Sr3PtAg (space group P21/c, no. 14)
functional: DFT (r2SCAN)
formation energy: -0.51 eV per atom

Na3LuSi2O7 (space group P63/m, no. 176)
functional: DFT (r2SCAN)
formation energy: -2.90 eV per atom

TiFe2In (space group P4/mmm, no. 123)
functional: DFT (LDA)
formation energy: -0.13 eV per atom

LaYMgAl (space group P4mm, no. 99)
functional: DFT (PBEsol)
formation energy: -0.25 eV per atom

Ta2WCN2 (space group Pm, no. 6)
functional: MS-PBEl
formation energy: -0.51 eV per atom

PtSi (space group R-3m, no. 166)
functional: DFT (r2SCAN)
formation energy: -0.63 eV per atom
experiment: PtSi (Pnma): formation enthalpy -120 kJ/mol (298.15 K)

Na8Li(CN2)3(N3)3 (space group Pm-3m)
functional: DFT (r2SCAN)
formation energy: -0.38 eV per atom

Gd2FeIrB4 (space group P21/m)
functional: r2SCAN+rVV10
formation energy: -0.58 eV per atom